DFT results

Task: estimate the r2SCAN result for HfSrN₂ [P4/nmm, No. 129].
Answer: electron density-of-states effective mass 1.0 mₑ, effective density of states in the conduction band at 300 K 2.7e+19 cm⁻³, energy separation to the next conduction band 0.70 eV, effective mass (holes) 0.70 mₑ, hole DOS effective mass 2.1 mₑ and valence band effective density of states Nv at 300 K 7.8e+19 cm⁻³

Task: estimate the r²SCAN+U result for La4NiAl3O12 [I4/mmm].
Answer: spacing between the uppermost valence band and the next one of like spin 0.68 eV

Task: estimate the r2SCAN result for FeMoN2 [P63/mmc].
Answer: E_above_hull 0.0 meV per atom, cohesive energy 5.37 eV atom⁻¹ and calculated density 7.69 g/cm^3

Task: estimate the r²SCAN + SOC result for conduction-band electrons in barium pyroselenite (BaSe₂O₅) [P2₁/c, No. 14].
Answer: thermopower at 300 K for a doping level of 1e+18 cm⁻³ -683 μV/K, thermopower at 300 K for a doping level of 1e+19 cm⁻³ -485 μV/K, thermopower at 300 K for a doping level of 1e+20 cm⁻³ -286 μV/K and thermopower at 300 K for a doping level of 1e+21 cm⁻³ -95 μV/K

Q: What does r2SCAN give for Ag3PS3 [C2/c]?
A: The electron m* at 15° relative to the a axis is 0.50 mₑ, the electron effective mass at 15° from c* is 0.85 mₑ and the electron effective mass along the b axis is 2.2 mₑ.

Q: What does r2SCAN give for PdPt5Sn2 [I4/mmm]?
A: The electronic DOS in a window of about ±0.4 eV centered on the Fermi energy is 0.312 states/eV per atom, the highest Gamma-point phonon wavenumber of the calculated cell is 192.2 cm⁻¹ and the ΔE_mix vs. Pm3̄m Pt₃Sn and Pm3̄m Pd₃Sn is -14.51 meV per atom.

Task: estimate the r2SCAN result for Au₅Pt₂La₄ [P2/m, No. 10].
Answer: plasma energy ħω_p 3.44 eV, rms Fermi velocity ⟨v_F²⟩^(1/2) 4.21 ×10⁵ m/s, ρ0 × λ 18.7 ×10⁻¹⁶ Ω m², minimum unscreened plasma frequency 3.21 eV, largest intraband plasma frequency 3.63 eV and ρλ along the most favorable axis 16.1 ×10⁻¹⁶ Ω m²

Task: estimate the r2SCAN result for BaCrSeO6 [C2].
Answer: electron density-of-states effective mass 15 mₑ, effective density of states in the conduction band at 300 K 1.5e+21 cm⁻³, E(next same-spin CB) − E(lowest CB) 0.95 eV, effective mass (holes) 8.5 mₑ, hole DOS effective mass 9.4 mₑ and valence band effective density of states Nv at 300 K 7.2e+20 cm⁻³

Q: What does HSE06 give for SnTiBa₂O₆ [P4/mmm, No. 123] (P4/mmm order with 67% unlike pairs)?
A: The computed band gap is 4.07 eV.

Q: What does r2SCAN give for Fe3CuSb8 [P2/m]?
A: The average atomic basin volume of iron from Bader analysis is 13.3 Å³, the average atomic basin volume of copper from Bader analysis is 14.4 Å³ and the average atomic basin volume of antimony from Bader analysis is 25.3 Å³.

Task: estimate the r²SCAN with HSE06's shift result for melt-quenched amorphous Te₆₄Ge₂₂In₁₄ (remark: a learned potential made the glass; this method failed a lab check: Tauc gap, between like materials).
Answer: computed Tauc-plot optical bandgap 0.651 eV

Task: estimate the r²SCAN+rVV10 result for Cs2Au2P2S6 [C2/m].
Answer: ΔEf -0.73 eV atom⁻¹

Q: What does r²SCAN+U give for the (10-2) surface of SrCo(CO3)2 [P-1] (ending in O over O and SrCoC2O2)?
A: The bulk CBM minus lowest unoccupied surface-state energy is 0.13 eV and the half the trace of the surface stress tensor (tensile positive) is 1.4 N/m.

Q: What does r²SCAN+rVV10 give for Ca₂CN₂I₂ [C2/m, No. 12]?
A: The average electron effective mass is 1.10 mₑ.

Q: What does r2SCAN give for K7BaY2B15O30 [R32]?
A: The E_above_hull is 4 meV per atom, the cohesive energy is 6.27 eV atom⁻¹ and the calculated density is 2.64 g/cm^3.

Q: What does r2SCAN give for CuAgPO₄ [I4̄, No. 82]?
A: The average phonon frequency of the Ag atoms is 92 cm⁻¹, the average phonon frequency of the Cu atoms is 182 cm⁻¹, the average phonon frequency of the P atoms is 610 cm⁻¹ and the average phonon frequency of the O atoms is 491 cm⁻¹.

Q: What does phonons alone in r²SCAN, at 300 K give for BeTbGeH [P4/nmm, No. 129]?
A: The electron mean free path λ at 300 K (r2SCAN) is 11.5 nm.

Task: estimate the HSE06 + SOC result for valence-band holes in actinium(III) bromide (AcBr₃) [P6₃/m, No. 176].
Answer: thermopower at 300 K for a doping level of 1e+18 cm⁻³ 614 μV/K, thermopower at 300 K for a doping level of 1e+19 cm⁻³ 416 μV/K, thermopower at 300 K for a doping level of 1e+20 cm⁻³ 225 μV/K and thermopower at 300 K for a doping level of 1e+21 cm⁻³ 75 μV/K

Task: estimate the rev-vdW-DF2 result for CrB-type niobium monoboride (+1.5% shear strain between [001] and [010]).
Answer: computed band gap 0.00 eV
When unstrained NbB (Cmcm) is measured, the band gap is 0 eV (a metal, no gap).

Q: What does r²SCAN+U give for V₃BaO₈ [P1̄, No. 2] (remark: without LO-TO splitting)?
A: The top zone-centre optical mode is 943 cm⁻¹.

Task: estimate the SevenNet-0 (machine-learned potential) result for In₂Sr₂O₅ [C2/m, No. 12].
Answer: bulk elastic modulus 109 GPa

Task: estimate the r²SCAN+rVV10 result for BiZrHfSb [P3̄m1, No. 164].
Answer: imaginary part of the interband dielectric function at 0.5 eV 47, imaginary part of the interband dielectric function at 0.75 eV 39, imaginary part of the interband dielectric function at 1 eV 33, imaginary part of the interband dielectric function at 1.25 eV 25, imaginary part of the interband dielectric function at 1.5 eV 24 and imaginary part of the interband dielectric function at 2 eV 15

Q: What does LDA give for a neutral Cu-on-Si antisite defect (site 3 of 3) in Cu₄Ca₂Si₃P [P4mm, No. 99] (40-atom cell, from the pure elements) (remark: doubtful: it includes the strain energy of another functional's geometry)?
A: The E_f is 1.26 eV.

Q: What does r2SCAN give for Ga₅Rh₆Ta [Cmmm, No. 65]?
A: The avg. Bader charge (Ta) is 1.56 e, the avg. Bader charge (Rh) is -0.74 e and the avg. Bader charge (Ga) is 0.58 e.